DFT results

tetragonal TiSrO3 (I4/mcm), interstitial Cu (Cu_i) diffusion, charge state +2, unpaired electrons: 1
functional: DFT-r2SCAN
energy barrier for three-dimensional migration: 1.81 eV

Hg4SSeTe2 (P3m1)
functional: DFT-PBEsol
ΔHf: -0.14 eV per atom

VMnBiO5 (P-1)
functional: DFT-HSE06
computed band gap: 2.27 eV
lab value: band gap 1.8 eV (powder, diffuse reflectance)

amorphous Hf–Si–Lu–Al–O (17.5 at.% Hf, 8 at.% Si, 5.6 at.% Lu, 3.8 at.% Al and 65.1 at.% O)
functional: r²SCAN+rVV10
remark: a learned potential made the glass
amorphous limit of thermal conductivity (Cahill–Pohl) at room temperature: 0.88 W/(m K)
Cahill-Pohl minimum thermal conductivity at high temperature: 0.97 W/(m K)
longitudinal sound velocity: 4.62 km/s
shear sound velocity: 2.50 km/s